{"formula": "K4NpF10", "sg": "I4/m", "xc": "r²SCAN", "average volume per atom [Å3/atom]": 17.6}
{"formula": "KNb3O8", "sg": "Cmcm", "xc": "RPBE", "average volume per atom [Å3/atom]": 16.3, "experiment": "volume 14.91 Å³/atom (diffraction)"}
{"formula": "CuAl2", "sg": "Cmcm", "xc": "HSE12s", "average volume per atom [Å3/atom]": 14.8, "experiment": "CuAl2 (I4/mcm): volume 14.96 Å³/atom (diffraction)"}
{"formula": "Cu3N", "sg": "Pm-3m", "xc": "PET-OMAD-S (machine-learned potential)", "average volume per atom [Å3/atom]": 13.4, "experiment": "volume 13.87 Å³/atom (diffraction)"}
{"formula": "RbAsF4", "sg": "P21", "xc": "r²SCAN", "average volume per atom [Å3/atom]": 18.3}
{"formula": "Sc2Mg7Sn", "sg": "P4/mmm", "xc": "BEEF-vdW", "average volume per atom [Å3/atom]": 23.1}
{"formula": "Th3P4-type Zr3N4", "xc": "r²SCAN", "average volume per atom [Å3/atom]": 11.1, "experiment": "volume 10.94 Å³/atom (diffraction)"}
{"formula": "TaMo2", "sg": "P-3m1", "xc": "r²SCAN", "average volume per atom [Å3/atom]": 16.3}
{"formula": "Ba2La2O5", "sg": "P21/c", "xc": "SevenNet-l3i5 (machine-learned potential)", "average volume per atom [Å3/atom]": 18.8}
{"formula": "Y2Se3", "sg": "P-3m1", "xc": "PBEsol", "average volume per atom [Å3/atom]": 25.8}
{"formula": "double perovskite Sr2TmRuO6", "xc": "r²SCAN", "average volume per atom [Å3/atom]": 13.4}
{"formula": "SrPd3B", "sg": "Imma", "xc": "GAM", "average volume per atom [Å3/atom]": 19.1}
{"formula": "Zn3Si", "sg": "P63/mmc", "xc": "PBEsol", "average volume per atom [Å3/atom]": 14.7}
{"formula": "CrIrP", "sg": "Pnma", "xc": "r²SCAN", "average volume per atom [Å3/atom]": 13.7}
{"formula": "AgInGe2O6", "sg": "R3", "xc": "r2SCAN+rVV10", "average volume per atom [Å3/atom]": 10.4}
{"formula": "K3Nd4InTe8", "sg": "R-3m", "xc": "r2SCAN+rVV10", "average volume per atom [Å3/atom]": 36.4}
{"formula": "CsKH2S2", "sg": "Pm", "case": "under biaxial strain of -1% in the (100) plane", "xc": "PBEsol", "average volume per atom [Å3/atom]": 26.3}
{"formula": "Pb3SSe2", "sg": "I4/mmm", "xc": "PBEsol", "average volume per atom [Å3/atom]": 27.5}
{"formula": "La2NiRh4Sb3", "sg": "P-4m2", "xc": "r²SCAN", "average volume per atom [Å3/atom]": 20.6}
{"formula": "Y2Rh2Au", "sg": "P4/mbm", "xc": "MACE-MPA-0 (machine-learned potential)", "average volume per atom [Å3/atom]": 20.6}
{"formula": "Ge2Se3S", "sg": "Fmm2", "xc": "PET-OMAD-S (machine-learned potential)", "average volume per atom [Å3/atom]": 20.7}
{"formula": "Ru2P2Se", "sg": "P21/c", "xc": "r2SCAN+rVV10", "average volume per atom [Å3/atom]": 15.3}
{"formula": "Sn5Pb3Si2", "sg": "Imm2", "case": "under biaxial strain of -3% in the (010) plane", "xc": "PBEsol", "average volume per atom [Å3/atom]": 32.3}
{"formula": "Mg2GeS4", "sg": "I-42m", "xc": "r²SCAN", "average volume per atom [Å3/atom]": 24.1}